[LDA+SOC] beta-Sn [I41/amd, no. 141], +1% [001] uniaxial strain (remark: without LO-TO splitting): highest phonon wavenumber at q = 0 (without LO–TO splitting) = 136 1/cm [lab value: unstrained Sn (beta-Sn, body-centred tetragonal, I41/amd): highest zone-centre phonon = 125.1 cm⁻¹ (300 K, Raman scattering)]
[DFT-r2SCAN] Ta6Mo [C2/m, no. 12]: C_abs/V of a small sphere in water (400–700 nm) = 15 μm²/μm³, C_abs/V of a small sphere in water (700–1350 nm) = 5.2 μm²/μm³
[r²SCAN+rVV10] Y6Pt2Te3S [C2/m, no. 12]: L* (CIELAB colour) = 60, color coordinate a* = -2, CIELAB b* (+ yellow, − blue) = -8, chroma in the CIE L*a*b* colour space = 8
[r²SCAN+rVV10 shifted to the HSE06 gap] CsAuThSe3 [Cmcm]: refractive index in the long-wavelength limit = 2.53, high-frequency dielectric constant ε_∞ = 6.38, refractive index at 589 nm = 2.75, birefringence Δn at long wavelengths = 0.217, Δn at 589 nm = 0.288, E_onset (direct absorption, α = 1/μm) = 2.69 eV
[DFT-HSE06] Pt2Si [I4/mmm, no. 139], Pt 4f7/2 core level: binding energy relative to the Fermi level = 71.26 eV
[DFT-r2SCAN] Zr2Te3(2-1-13) slab [R-3, no. 148] (remark: on the Zr2Te3 side of (2−1−13), N next to Zr, H to Te): r2SCAN dissociative adsorption energy of NH3 (adjacent fragments) = 0.27 eV
[r²SCAN+D3] Sr2HgTaO6 [P-1, no. 2]: bulk modulus B_0 = 118 GPa
[r²SCAN+rVV10] NaLiTe [Pnma, no. 62]: electron effective mass m* = 0.25 m_0
[DFT-HSE06] CaY4S6 [Cmcm, no. 63]: computed E_g = 0.00 eV
[DFT-r2SCAN] Ti3FeRh2 [P4/mmm, no. 123]: optical reflectance for 589 nm light = 52.86 %, extinction coefficient at 589 nm = 3.023, refractive index at 193 nm = 0.812
[a dielectric-dependent hybrid with spin–orbit coupling] β-Ga0.75Al1.25O3/β-Ga2O3 heterostructure (substrate: β-Al0.5Ga1.5O3(001)) (remark: this method failed a lab check: barrier for holes): VBO (β-Ga0.75Al1.25O3 − β-Ga2O3) = -0.205 eV
[r²SCAN with spin–orbit coupling] CsTeSe3 [P21/c, no. 14]: E_g (r2SCAN+SOC) = 0.90 eV